B1 LaP: calculated and measured properties

Heat capacity at 300 K. Calculations give 47.78 J/(K mol LaP) with PBEsol, 49.56 J/(K mol LaP) with PET-OMAD-S (machine-learned potential), 47.66 J/(K mol LaP) with r2SCAN, 47.8 J/(K mol LaP) with r²SCAN, quasi-harmonic to first order, at constant pressure, with the electrons' part, if any, 47.66 J/(K mol LaP) with LDA and 47.8 J/(K mol LaP) with PBEsol, quasi-harmonic to first order, at constant pressure, with the electrons' part, if any. Experiment gives 44.36 J/(mol K) (heat capacity, single crystal, 300 K, relaxation calorimetry).

Volume. Calculations give 27.48 Å³/atom with revTPSS, 29.69 Å³/atom with vdW-DF2, 27.98 Å³/atom with r2SCAN, 27.57 Å³/atom with r²SCAN+D3, 26.7 Å³/atom with PBEsol, 27.78 Å³/atom with MACE-MPA-0 (machine-learned potential), 28.39 Å³/atom with RPBE, 27.75 Å³/atom with PBE0, 27.5 Å³/atom with r²SCAN+D3(BJ), 27.73 Å³/atom with HSE06, 28.75 Å³/atom with LAK, 27.71 Å³/atom with PBE, 27.35 Å³/atom with PBE+rVV10L and 26.18 Å³/atom with LDA. Measurements give 27.34 Å³/atom (diffraction) and 27.18 Å³/atom (diffraction).

Bulk modulus. Calculations give 76.04 GPa with AM05, 68.56 GPa with MACE-MPA-0 (machine-learned potential), 72.64 GPa with PBE, 77.99 GPa with PBEsol, 67.61 GPa with PET-OMAD-S (machine-learned potential), 76 GPa with r2SCAN, 71.85 GPa with PW91, 77.67 GPa with PBE+D4, 81 GPa with the RPA on the bulk modulus (on r²SCAN's orbitals), 83.15 GPa with LDA, 78 GPa with r²SCAN+rVV10, 78.06 GPa with PET-MAD-S 1.6 (machine-learned potential) and 69.18 GPa with PET-OMat-S (machine-learned potential). In the lab it is 67 GPa.